Calculated properties

Task: estimate the r²SCAN, quasi-harmonic to first order, at constant pressure, with the electrons' part, if any result for β-MoSi2 in P6222.
Answer: r2SCAN isobaric heat capacity at 300 K 64.2 J/(mol K)
Measurements on MoSi2 (I4/mmm) find a heat capacity of 15.299 cal/(mol K) (298 K).

Task: estimate the r²SCAN+rVV10, quasi-harmonic to first order, at constant pressure, with the electrons' part, if any result for AgSc2AsTe2 in R-3m.
Answer: r2SCAN isobaric heat capacity at 300 K 147.6 J/(mol K)

Task: estimate the r²SCAN, quasi-harmonic to first order, at constant pressure, with the electrons' part, if any result for B3 MgO.
Answer: r2SCAN isobaric heat capacity at 300 K 36.4 J/(mol K)
Experimentally, MgO (periclase, Fm-3m) has a heat capacity of 37.11 J/(mol K) (298.15 K).

Q: What does r²SCAN, quasi-harmonic to first order, at constant pressure, with the electrons' part, if any give for Co4Ni7Cu in P-3m1?
A: The r2SCAN isobaric heat capacity at 300 K is 290 J/(mol K).

Q: What does r²SCAN, quasi-harmonic to first order, at constant pressure, with the electrons' part, if any give for β-Sr2SiO4 in #14?
A: The r2SCAN isobaric heat capacity at 300 K is 133.0 J/(mol K).
Experimentally, it has a heat capacity of 134.3 J/(mol K) (298.15 K, evaluated compilation).

Q: What does r²SCAN+rVV10, quasi-harmonic to first order, at constant pressure, with the electrons' part, if any give for Al2 Ge1 Te1 in #122?
A: The r2SCAN isobaric heat capacity at 300 K is 90.8 J/(mol K).

Q: What does r²SCAN, quasi-harmonic to first order, at constant pressure, with the electrons' part, if any give for B18 N4 O21 in #155?
A: The r2SCAN isobaric heat capacity at 300 K is 507 J/(mol K).

Q: What does r²SCAN, quasi-harmonic to first order, at constant pressure, with the electrons' part, if any give for beta-Y2Si2O7 in C2/m?
A: The r2SCAN isobaric heat capacity at 300 K is 188 J/(mol K).

Q: What does r²SCAN+rVV10, quasi-harmonic to first order, at constant pressure, with the electrons' part, if any give for Ga2GeTe in I-42d?
A: The r2SCAN isobaric heat capacity at 300 K is 95.2 J/(mol K).

Task: estimate the r²SCAN, quasi-harmonic to first order, at constant pressure, with the electrons' part, if any result for Cr1 Mn1 N2 in #123.
Answer: r2SCAN isobaric heat capacity at 300 K 78.8 J/(mol K)

Q: What does r²SCAN, quasi-harmonic to first order, at constant pressure, with the electrons' part, if any give for O6 Sr1 Ta2 in #62?
A: The r2SCAN isobaric heat capacity at 300 K is 173.7 J/(mol K).

Q: What does r²SCAN, quasi-harmonic to first order, at constant pressure, with the electrons' part, if any give for Cu3Ag in P4/nmm?
A: The r2SCAN isobaric heat capacity at 300 K is 99.2 J/(mol K).